| Crystal | Symmetry | Case | Functional | Remark | Result | lab value |
|---|---|---|---|---|---|---|
| L12 Ag₃Mg | - | - | r2SCAN+D3(BJ) | - | average volume per atom 17 Å³/atom | volume = 17.34 Å³/atom (diffraction) |
| Au1 Cu6 Pt3 | P2₁/m | - | DFT (r2SCAN) | - | mean Bader charge on platinum atoms -0.48 e; mean Bader charge on copper atoms 0.31 e; mean Bader charge on gold atoms -0.43 e | - |
| La4 Ni1 O8 | Cmmm | - | r2SCAN+U + spin-orbit coupling | The undoped crystal's own electrons and holes change the coefficient by 10 μV/K or more up to 10¹⁹ per cm³ at 900 K, and the second set's often at heavier doping and lower temperature too. Those values hang on the gap, and on giving electrons and holes the same relaxation time. HSE06 gives these bands a gap of 2.18 eV | intrinsic electron or hole concentration at 600 K 2.4e+16 cm⁻³; intrinsic electron or hole concentration at 900 K 1.5e+18 cm⁻³ | - |
| O3 Rb3 Ru1 | Cmcm | - | DFT (r2SCAN) | - | energy above the convex hull 0.0 meV per atom; cohesive energy Ec 3.76 eV atom⁻¹; ρ 4.29 g/cm³ | - |
| LiYTe2 | R-3m | - | hybrid DFT (HSE06) | - | calculated E_gap 1.7 eV | - |
| Pd6 Se1 | R3̄m | under uniaxial strain of -2% in the [11̄00] direction | GFN1-xTB (tight binding) | - | average volume per atom 16 Å³/atom | - |
| MgZn2Mn3O8 | P1 | - | r2SCAN+U | - | average QTAIM atomic volume of Mg 4.5 Å3; average QTAIM atomic volume of Zn 10.0 Å3; average QTAIM atomic volume of Mn 7.7 Å3; average QTAIM atomic volume of O 12.2 Å3 | - |
| BiSbTe3 | R3m | at 600 K | r2SCAN+rVV10 | - | percentage ratio of third-order to harmonic forces under classical thermal sampling 29; percentage share of four-phonon interactions in the scattering of heat-conducting phonons 14; percentage contribution of tunneling to thermal conductivity 20 | - |